First-principles data

At the N12 level, In5N2PAs2 in Imm2 shows a calculated band gap of 0.0 eV.
According to r²SCAN, Cu$_2$Ga$_2$O$_5$ in P-1, no. 2 has a calculated band gap of 0.3 eV.
Experimentally, MgO (Fm-3m) has a band gap of 7.8 eV. According to r²SCAN, MgO in Ibam has a calculated band gap of 3.8 eV.
As measured, Cu2ZnI4 (I-42m) has a band gap of 3.1 eV (film, optical absorption). According to DSH, Cu$_2$ZnI$_4$ in I-42m, no. 121 has a calculated band gap of 4.2 eV.
At the r²SCAN level, TiPt$_2$Ga$_2$ in Pmmn, no. 59 shows a calculated band gap of 0.0 eV.
According to HSE, Ti2Te3 in R-3 has a calculated band gap of 0.0 eV.
According to r²SCAN, SrCu4As2 in P42/mnm has a calculated band gap of 0.0 eV.
At the GW (G₀W₀@r2SCAN) level, BaGaF$_5$ in P2$_1$2$_1$2$_1$, no. 19 (start: r²SCAN) shows a calculated band gap of 10.8 eV.
At the r²SCAN level, Cr$_3$Rh$_4$Si in I4/mmm, no. 139 shows a calculated band gap of 0.0 eV.
According to HSE, MgGa$_2$F$_6$ in C2/c, no. 15 has a calculated band gap of 5.5 eV.
At the r2SCAN+U level, BaLa7Mn8O24 in Pm-3m shows a calculated band gap of 0.0 eV.
According to vdW-DF-cx, LaBr$_2$ in R3m, no. 160 (+2.4% biaxial strain in the (0001) plane) has a calculated band gap of 0.0 eV.
According to HSE, YNiHgGe$_2$ in I-4m2, no. 119 (+1.5% biaxial strain in the (001) plane) has a calculated band gap of 0.0 eV.
According to HISS, MnAu$_2$Ga in Fm-3m, no. 225 (+2.4% uniaxial strain along [110], other dimensions held) has a calculated band gap of 0.0 eV.
At the r2SCAN+D3(BJ) level, BCl$_3$ in P6$_3$/m, no. 176 shows a calculated band gap of 5.0 eV.
At the HSE12s level, Co$_3$Pd$_4$Ni in Pmm2, no. 25 (+0.5% uniaxial strain along [010]) shows a calculated band gap of 0.0 eV.
At the r²SCAN level, the (1 1 0) facet of Rb$_3$CoH$_6$ in Fm-3m, no. 225 (6.0 Å film) shows a calculated band gap of 1.4 eV.
At the N12-SX level, Hg2InAlI4 in P1 (+1.5% biaxial strain in the (001) plane) shows a calculated band gap of 2.1 eV.
In the lab, ScNbO4 (P2/c) shows an optical gap of 4.8 eV (from a fit with excitons, not a Tauc plot, at room temperature, by diffuse reflectance, on a powder). At the r²SCAN level, ScNbO4 in Cmc21 (+1.6% biaxial strain in the (001) plane) shows a calculated band gap of 3.3 eV.
According to HSE, Ca$_2$La$_2$Mn$_2$O$_9$ in P321, no. 150 has a calculated band gap of 4.2 eV.
At the AM05 level, cubic antiperovskite Ba$_3$SnO shows a calculated band gap of 0.0 eV.
At the HSE level, MgTi$_2$O$_4$ in P1, no. 1 shows a calculated band gap of 1.8 eV.
At the HSE level, C$_{13}$H$_7$Cl$_3$O$_3$ in P-1, no. 2 shows a calculated band gap of 3.1 eV.
At the v2-sregTM level, Ag$_5$Li$_3$ in P4/mmm, no. 123 (-1% biaxial strain in the (110) plane) shows a calculated band gap of 0.0 eV.
At the B3PW91 level, Sb$_2$STe$_2$ in P2/m, no. 10 (+2% uniaxial strain along [010]) shows a calculated band gap of 0.8 eV.
According to GW (G₀W₀@r2SCAN), ordered Zn$_{0.5}$Cd$_{0.5}$O in I-42d, no. 122 (at 12 GPa) has a calculated band gap of 1.2 eV.
At the HSE level, Lu$_3$YO$_6$ in Ia-3, no. 206 shows a calculated band gap of 5.5 eV.
At the r²SCAN level, Li$_6$Ag$_2$B in Fm-3m, no. 225 (on the lattice of Pd6Ag2B) shows a calculated band gap of 0.0 eV.
According to HSE, InPS$_2$Se$_2$ in P1, no. 1 has a calculated band gap of 3.0 eV.
Experiment gives unstrained CaHg (B2 (CsCl type), Pm-3m) a band gap of 0 eV (a metal, no gap). According to r²SCAN, CaHg in Cmcm, no. 63 (on the lattice of CaZn) has a calculated band gap of 0.0 eV.
According to HSE, half-Heusler HfRhSb in F-43m has a calculated band gap of 1.5 eV.
According to MS-B86bl, Y4SbS3 in Cmmm has a calculated band gap of 0.0 eV.